DFT results

compound, space group, case, theory, remark, result, observed
GaAlSSe2, "Cc, No. 9", under biaxial strain of -1.5% in the (001) plane, DFT (LDA), -, calculated direct band gap 2.017 eV, -
ZnSiCl6, "R-3, No. 148", -, evGW0@r2SCAN, -, calculated direct band gap 4.924 eV, -
magnesium carbodiimide, "R-3m, No. 166", "+1% [0001] uniaxial strain, lateral dimensions fixed", DFT-PBEsol, -, calculated direct band gap 4.520 eV, -
Bi3InSe3Te3, "R3m, No. 160", -, r2SCAN+rVV10, -, calculated direct band gap 0.832 eV, -
NaAgPbSe2, P2/c, -, DFT (r2SCAN), -, calculated direct band gap 1.986 eV, -
C17H10N5O8Se4, "P-1, No. 2", in the unit cell of C17H10N5O8S4, DD-r2SCANH, "doubtful: the k-mesh, or the interpolation on it, may be too coarse", calculated direct band gap 1.573 eV, -
LaOH (110) surface, "F-43m, No. 216", thickness t = 11.9 Å, DFT-PBEsol, -, calculated direct band gap 3.167 eV, -
ordered AgCl0.75Br0.25, "I-42m, No. 121", under uniaxial strain of +1.5% in the [001] direction, r2SCAN-L, -, calculated direct band gap 1.423 eV, -
C9H7N5, "P-1, No. 2", -, GW (G0W0@r2SCAN), -, calculated direct band gap 6.372 eV, -
YScO4, Cm, -, M06-SX, -, calculated direct band gap 6.092 eV, -
tin hafnium oxide (SnHfO3), "P2_1/m, No. 11", in the unit cell of PbHfO3, mBEEF, -, calculated direct band gap 2.729 eV, -
AlAsSiS, "P3m1, No. 156", -, GW (G0W0@HSE06), -, calculated direct band gap 3.227 eV, -
iron disilicide, "Cmce, No. 64", under biaxial strain of -3% in the (010) plane, hybrid DFT (HSE06), -, calculated direct band gap 1.843 eV; directional harmonic mean hole mass ⟨1/mh*⟩⁻¹ 0.291 m0; strain energy 30.96 meV per atom; mean in-plane stress σ∥ (positive = tensile) -14.53 GPa, "unstrained FeSi2 (Cmce): hole mass = 0.9 m_e (multi-band fit to Udono's measured conductivity); unstrained FeSi2 (β, Cmce): smallest direct gap = 0.85 eV"
RbBrI6, "R-3m, No. 166", in the unit cell of KBrI6, DFT (r2SCAN), -, calculated direct band gap 1.325 eV, -
ScTeI, "P3m1, No. 156", "2D slab, 2-layer-thick film", HSE06+D3(BJ), -, calculated direct band gap 1.891 eV, -
lead dichloride, -, "(001)-cut slab, t ≈ 9 Å, outermost Cl atoms replaced with Br", HSE06@PBE, -, calculated direct band gap 4.432 eV, -
rubidium potassium zinc phosphide (Rb2K2ZnP2), "R-3m, No. 166", -, DFT (LDA), -, calculated direct band gap 0.801 eV, -
scandium gallium bromide (ScGaBr6), "Fm-3m, No. 225", -, hybrid DFT (HSE06), -, calculated direct band gap 1.551 eV, -
mercury zinc tin phosphide (HgZnSn2P4), "I-4, No. 82", -, hybrid DFT (HSE06), -, calculated direct band gap 1.053 eV; directional harmonic mean hole mass ⟨1/mh*⟩⁻¹ 0.154 m0, -
lanthanum iridium hydride (LaIrH6), "R-3m, No. 166", -, DFT (r2SCAN), -, calculated direct band gap 3.358 eV, -
sodium calcium arsenide (NaCaAs), "F-43m, No. 216", in the unit cell of NaCaP, hybrid DFT (HSE06), -, calculated direct band gap 2.691 eV; median ħω of optical transitions 5.112 eV, -
Al3NAs2, "I-4m2, No. 119", at 16 GPa, HSEsol, -, calculated direct band gap 1.488 eV, -
Cd2Zn3S2Se3 (11-20) surface, "R3m, No. 160", thickness t = 8.0 Å, HISS, -, calculated direct band gap 3.107 eV, -
barium iridium aluminum oxide (BaIrAlO6), "P312, No. 149", "(11-20) slab, thickness t = 10.1 Å", vdW-DF-cx, doubtful: the gap is so narrow that the bands may be crossed or inverted, calculated direct band gap 0.141 eV, -